MgPb4S4Se (space group Imm2) by HSE06 → calculated bandgap energy 0.9 eV
RhCo4Ga5 (space group P4/mmm), uniaxially strained by +0.5% along [001] by HSE06 → calculated bandgap energy 0.0 eV
BaNi2P2 (space group I4/mmm), at 3 GPa by HSE06 → calculated bandgap energy 0.0 eV; vs experiment: BaNi2P2 (I4/mmm) at ambient pressure: band gap = 0 eV (a metal, no gap)
Ta3Ir2PdGaAlIn (space group Pm), +1.5% uniaxial strain along [001] by SCAN → calculated bandgap energy 0.0 eV
BiNiO3 (space group R3) by HSE06 → calculated bandgap energy 1.6 eV; vs experiment: BiNiO3 (triclinic distorted perovskite, P-1): band gap = 1.1 eV (powder, soft X-ray emission and absorption)
Mg3MoN4 (space group Pmn2_1) by r2SCAN → calculated bandgap energy 3.5 eV
monoclinic NaMnO2 by r2SCAN+U → calculated bandgap energy 2.2 eV
zincblende GaN (space group F-43m) by GW (G0W0@r2SCAN) → calculated bandgap energy 3.3 eV; vs experiment: band gap = 3.3 eV (zincblende, 0 K)